formula & space group & experiment & theory & result \\
\hline
hexagonal Na$_2$PdGa & P6$_3$/mmc & - & r²SCAN & crystallographic density D$_x$ 4.23 g cm⁻³; crystal binding energy relative to isolated atoms 2.53 eV/atom; DOS at the Fermi level 0.389 per eV per atom \\
rhombohedral ScSn$_2$NbO$_6$ & R3m & - & r²SCAN & crystallographic density D$_x$ 5.64 g cm⁻³; energy relative to competing phases 127 meV/atom; crystal binding energy relative to isolated atoms 5.85 eV/atom \\
rhombohedral Li$_{11}$Ga$_3$ & R3m & - & GGA-PBE & crystallographic density D$_x$ 2.06 g cm⁻³; energy relative to competing phases 8 meV/atom; crystal binding energy relative to isolated atoms 2.02 eV/atom; DOS at the Fermi level 0.42 per eV per atom \\
hexagonal KZnP & P6$_3$/mmc & a = 4.09, c = 10.14 Å (diffraction) & GGA-PBEsol & crystallographic density D$_x$ 3.159 g cm⁻³; ⟨d$_{NN}$⟩ 2.700 Å; a 4.042 Å; lattice parameter c 10.06 Å; ⟨d$_{NN}$⟩ (P site, 3-fold coordination) 2.334 Å \\
tetragonal ordered Na$_{0.5}$Li$_{0.5}$F & I4$_1$/amd & - & r²SCAN & crystallographic density D$_x$ 2.77 g cm⁻³; energy relative to competing phases 47 meV/atom; crystal binding energy relative to isolated atoms 4.12 eV/atom \\
MnAsO4·H2O & C2/c & - & r²SCAN & crystallographic density D$_x$ 3.67 g cm⁻³; energy relative to competing phases -27 meV/atom; crystal binding energy relative to isolated atoms 4.25 eV/atom \\
BiCrO4 & I41/amd & - & r²SCAN & crystallographic density D$_x$ 6.37 g cm⁻³; crystal binding energy relative to isolated atoms 4.53 eV/atom; DOS at the Fermi level 0.42 per eV per atom \\
tetragonal Ba$_2$ZnAsN & P4/mmm & - & r²SCAN+rVV10 & crystallographic density D$_x$ 5.70 g cm⁻³; crystal binding energy relative to isolated atoms 3.57 eV/atom; DOS at the Fermi level 0.211 per eV per atom \\
hexagonal TlYSe$_2$ & P6$_3$/mmc & TlYSe2 (monoclinic): density = 6.34 g/cm³ (X-ray) & r²SCAN+rVV10 & crystallographic density D$_x$ 6.48 g cm⁻³; crystal binding energy relative to isolated atoms 4.59 eV/atom \\
rhombohedral PbPdF$_6$ & R-3 & - & GGA-PBE & crystallographic density D$_x$ 4.99 g cm⁻³; energy relative to competing phases -66 meV/atom; crystal binding energy relative to isolated atoms 3.45 eV/atom \\
orthorhombic Na$_3$AsF$_6$ & Aem2 & - & r²SCAN & crystallographic density D$_x$ 3.02 g cm⁻³; energy relative to competing phases 29 meV/atom; crystal binding energy relative to isolated atoms 3.80 eV/atom \\
orthorhombic Sr$_2$CoO$_3$F & Fmm2 & - & r²SCAN+U+rVV10 & crystallographic density D$_x$ 5.31 g cm⁻³; energy relative to competing phases 29 meV/atom \\